r2SCAN meta-GGA run on CuLi2As2 (#12) finished: energy above hull = 7 meV/atom, cohesive energy = 3.04 eV/atom, states at Fermi level = 0.23 per eV per atom, unenhanced Sommerfeld coefficient = 2.70 mJ/(mol K²), density = 4.55 g/cm³
PBEsol+DMFT run on TiIrSi (Pnma), at 5 GPa finished: electronic heat capacity coefficient γ = 6.630 mJ/(mol K²)
r2SCAN+U run on Cu4NaF8 (#12) finished: energy above hull = 108 meV/atom, states at Fermi level = 0.95 per eV per atom, unenhanced Sommerfeld coefficient = 29.1 mJ/(mol K²), density = 3.92 g/cm³
r2SCAN meta-GGA run on Ag2ZrSc (#99) finished: energy above hull = 77 meV/atom, cohesive energy = 4.01 eV/atom, states at Fermi level = 0.82 per eV per atom, unenhanced Sommerfeld coefficient = 7.76 mJ/(mol K²), density = 7.31 g/cm³
GGA-PBEsol run on monoclinic NbAlO4 finished: lowest optical phonon at the zone centre (negative if imaginary) = 120.6 cm⁻¹, mean linear thermal expansion coefficient at 300 K = 3.174 10⁻⁶/K, mean Grüneisen parameter at 300 K = 0.714, heat capacity at constant pressure at 300 K = 105.84 J/(mol K), entropy at 298.15 K = 90.60 J/(mol K) [experiment: heat capacity = 98.88 J/(mol K) (polycrystal, 273 K, DSC)]
r2SCAN meta-GGA run on PtAl alloyed with Zn at 1 of 12 Pt positions and Pb at 1 of 12 Al positions (remark: it fails the test of stability) finished: volume change on forming from the elements = -5.97 %, heat of formation = -0.904 eV/atom, energy above competing phases = 0.12 eV/atom
r2SCAN meta-GGA run on ScAgSi2O6 (#15) finished: vibrational entropy (50 K) = 15 J/(mol K), vibrational entropy (100 K) = 48 J/(mol K), vibrational entropy (200 K) = 117 J/(mol K), vibrational entropy (298 K) = 177 J/(mol K), vibrational entropy (600 K) = 315 J/(mol K), vibrational entropy (1000 K) = 432 J/(mol K)
r2SCAN meta-GGA run on Ba2Ag3Al4Ge (P-4m2) finished: energy above hull = 111 meV/atom, cohesive energy = 3.35 eV/atom, states at Fermi level = 0.61 per eV per atom, unenhanced Sommerfeld coefficient = 14.3 mJ/(mol K²), density = 5.53 g/cm³
r2SCAN meta-GGA run on Y2Au3Zn2 (Cmcm) finished: energy above hull = 42 meV/atom, cohesive energy = 3.76 eV/atom, states at Fermi level = 0.51 per eV per atom, unenhanced Sommerfeld coefficient = 8.40 mJ/(mol K²), density = 10.36 g/cm³, formation energy with spin-orbit coupling = -0.725 eV/atom
r2SCAN+rVV10 run on TiC2N6H12F6 (C2/m) finished: vibrational entropy (50 K) = 43 J/(mol K), vibrational entropy (100 K) = 119 J/(mol K), vibrational entropy (200 K) = 256 J/(mol K), vibrational entropy (298 K) = 373 J/(mol K), vibrational entropy (600 K) = 648 J/(mol K), vibrational entropy (1000 K) = 902 J/(mol K)
PBEsol+DMFT run on CrP4 (C2/c), (001) surface, 5.3 Å film finished: electronic heat capacity coefficient γ = 8.915 mJ/(mol K²)
r2SCAN meta-GGA run on V2CrAl (P4/mmm) finished: energy above hull = 102 meV/atom, cohesive energy = 4.23 eV/atom, states at Fermi level = 0.44 per eV per atom, unenhanced Sommerfeld coefficient = 4.16 mJ/(mol K²), density = 5.43 g/cm³
r2SCAN+rVV10 run on ZnAuRh2Ba4 (#187) finished: energy above hull = 67 meV/atom, cohesive energy = 3.60 eV/atom, states at Fermi level = 0.78 per eV per atom, unenhanced Sommerfeld coefficient = 14.72 mJ/(mol K²), density = 5.67 g/cm³, formation energy with spin-orbit coupling = -0.349 eV/atom
r2SCAN, harmonic run on RhCoAs (#62) finished: ratio of the lowest phonon gap's upper edge to its lower (1 if there is no gap) by r2SCAN = 1, zero-point energy by r2SCAN = 32.7 meV per atom, vibrational entropy at 298 K by r2SCAN = 96.9 J/(mol K)
r2SCAN meta-GGA run on Ga2Nb5Ge (#140) finished: energy above hull = 0.0 meV/atom, cohesive energy = 5.69 eV/atom, states at Fermi level = 0.43 per eV per atom, unenhanced Sommerfeld coefficient = 8.16 mJ/(mol K²), density = 8.34 g/cm³
PBEsol+DMFT run on CoFe7 (#225) finished: electronic heat capacity coefficient γ = 161.20 mJ/(mol K²)